* P63/mmc Tm(0001) on Fd-3m LiZn(100): r2SCAN+rVV10 interfacial work of separation 2.05 J/m2, minimum distance across the interface d_min 2.87 Å, contact potential difference Φ(Tm) − Φ(LiZn) 0.01 eV
* GeSi9C2 [Pmm2]: DFT-HSE06 elastic Debye temperature θ_D 690.7 K
* film of hexagonal AlN(11-20) on orthorhombic FeSe2(010): r2SCAN+rVV10 interfacial work of separation 0.524 J/m2, minimum distance across the interface d_min 2.49 Å, interface dipole barrier -0.233 eV
* Sr2SH2 [I4/mmm]: DFT-PBEsol arithmetic mean of the Voigt and Reuss shear moduli 23.73 GPa, E_Hill 61.02 GPa, elastic modulus C11 112.4 GPa, elastic modulus C12 11.96 GPa, elastic modulus C13 22.02 GPa
* SnO2 [Ama2, no. 40]: PBEsol+D3(BJ) atomic volume 20.5 Å³ per atom; vs experiment: SnO2 (P42/mnm): volume 11.92 Å³/atom (diffraction)
* Ni3GeO6 [R3, no. 146]: r2SCAN+U largest local moment 1.66 μ_B, magnetization 0.50 T, ferromagnetic stabilization energy relative to the lowest competing magnetic order 2 meV per magnetic atom
* AlInNSb [P3m1, no. 156]: PET-OMat-S (machine-learned potential) atomic volume 22.2 Å³ per atom
* TiK2F6 [Fm-3m, no. 225]: HSE06+BSE E_b^exc of the direct-exciton ground state 4.046 eV, lowest bright exciton energy 3.720 eV, reflectance (589 nm) 4.604 %, refractive index at 589 nm 1.546; vs experiment: TiK2F6 (P-3m1): refractive index 1.475 (at 589 nm)
* ScBiK2Se4 [P2/m, no. 10]: r2SCAN+rVV10 V_zz at the Bi nucleus 4.10 ×10²¹ V/m², asymmetry parameter η of the Bi EFG tensor 0.65, magnitude of e²qQ/h at the Bi site 41.8 MHz, highest nuclear quadrupole resonance frequency of bismuth 6.73 MHz, V_zz at the Sc nucleus 0.69 ×10²¹ V/m², asymmetry parameter η of the Sc EFG tensor 0.49
* GaCoIr2 [P4/mmm, no. 123]: DFT-r2SCAN electronic density of states N(E_F) with SO coupling 0.67 per eV per atom
* SrSnS2 [P21/m], (001) surface, 11.8 Å film: vdW-DF2 surface electron affinity 2.52 eV
* Ag2AlBSe4 [I-4], Si on B's site, in the growth that favours it most: r2SCAN with HSE06 band edges formation energy at the VBM for charge state +1 -0.01 eV, formation energy at the VBM for charge state -1 3.86 eV, formation energy at the VBM for charge state -2 6.57 eV, formation energy at the VBM for charge state -3 9.47 eV
* ZrLa3Sb5 [P63/mcm, no. 193]: r2SCAN+rVV10 mean Bader basin volume V_Bader of La 23.0 Å3, mean Bader basin volume V_Bader of Zr 16.1 Å3, mean Bader basin volume V_Bader of Sb 34.2 Å3
* GaFeCl5 [C2/c, no. 15]: r2SCAN+U+rVV10 shifted to the HSE06 gap energy at which direct absorption first reaches 1 per micrometre 4.09 eV, theoretical absorption edge offset above E_g 0.09 eV, energy at which direct absorption first reaches 10 per micrometre 4.96 eV, direct absorption coefficient at 589 nm 0.00 per μm, theoretical maximum power conversion efficiency of a 0.5 μm thick solar cell from direct absorption 0.0 %
* GaAuPdZr [F-43m, no. 216]: DFT-r2SCAN volume-specific absorption cross-section σ_abs/V of a small sphere in H₂O (400–700 nm) 17 μm²/μm³, volume-specific absorption cross-section σ_abs/V of a small sphere in H₂O (700–1350 nm) 5.2 μm²/μm³
* amorphous In68Mg18Al14 oxide: r2SCAN+rVV10 (remark: a learned potential made the glass) mean Z*_Al 2.75 e, mean Z*_In 3.17 e, mean Z*_Mg 2.06 e, mean Z*_O -2.06 e
* Fe3Mn [Pm-3n, no. 223]: DFT-r2SCAN theoretical band gap E_g 0.00 eV
* amorphous Ni55Zr32Nb13: DFT-r2SCAN (remark: a learned potential made the glass) ρ 7.999 g/cm³, energy of formation from the elements -0.265 eV per atom
* ZrHfN2 [P63/mmc, no. 194]: PET-OMat-S (machine-learned potential) E_f -1.83 eV per atom
* KCaNiCl6 [C2]: r2SCAN+U+rVV10 theoretical direct gap E_g^dir 0.57 eV
* CdZnSi2P4 [I-4]: DFT-r2SCAN m_e* (DOS) 0.52 m_0, effective density of states for electrons at room temperature 9.5e+18 per cm³, energy separation to the next conduction band 0.46 eV, effective mass of holes 0.57 m_0, density-of-states mass m_d* for holes 0.83 m_0, effective DOS N_v (T = 300 K) 1.9e+19 per cm³
* CdSnS2 [P-3m1, no. 164], keeping the SnHgS2 lattice: DFT-PBEsol nearest-neighbor distance averaged over all atoms 2.833 Å, ⟨d_NN⟩ (Cd site, 12-fold coordination) 3.603 Å
* film of orthorhombic SrHfO3(101) on cubic Cu3NbSe4(100): r2SCAN+rVV10 with HSE06 band edges band offset VBM(SrHfO3) − VBM(Cu3NbSe4) -1.53 eV, band offset CBM(SrHfO3) − CBM(Cu3NbSe4) 2.07 eV
* R-3m NaLuS2(10-14) on I-42d CuGaSe2(110): r2SCAN+rVV10 interfacial work of separation 0.508 J/m2, minimum distance across the interface d_min 2.33 Å, interface dipole barrier -1.25 eV
* Co2Eu2O2SeS [P3m1, no. 156]: DFT-r2SCAN selenium site moment -0.13 μ_B, sulfur site moment -0.14 μ_B
* MoWTa6 [I4/mmm, no. 139]: PET-OMAD-S (machine-learned potential) lowest zone-center optical phonon frequency (negative if imaginary) 76.99 1/cm
* film of hexagonal Ti(0001) on rock-salt NaI(100), coincidence cell 2: r2SCAN+rVV10 minimum distance across the interface d_min 2.92 Å, interface dipole barrier 2.39 eV
* Sc4SrBaO8 [F-43m, no. 216]: DFT-HSE06 theoretical E_g (direct) 5.558 eV
* BiSnSbO6 [P312]: DFT-r2SCAN mass density 7.34 g/cm³, energy above the convex hull of competing phases 30 meV per atom, atomisation energy per atom 4.40 eV per atom
* h-BN [P63/mmc, no. 194], interstitial silicon: DD-RSH-CAM E_ZPL (electron capture, initial charge +1) 3.42 eV, relaxation energy for electron capture in charge state +1 1.57 eV, peak emission energy E_em for electron capture at charge +1 (if radiative) 1.85 eV, emission FWHM at room temperature for electron capture in charge state +1 0.79 eV
* AuBaS6 [P-1, no. 2]: r2SCAN+rVV10 elastic constant C44 10.4 GPa, elastic constant C55 19.5 GPa, elastic constant C66 16.7 GPa, elastic constant C14 -1.9 GPa, elastic constant C15 -9.3 GPa, elastic constant C16 0.0 GPa
* Rh4Cu3 [I4/mmm]: DFT-r2SCAN CIELAB lightness L* 88, a* (CIELAB colour) 0.00, CIELAB yellow-blue coordinate b* 2, CIELAB chroma 2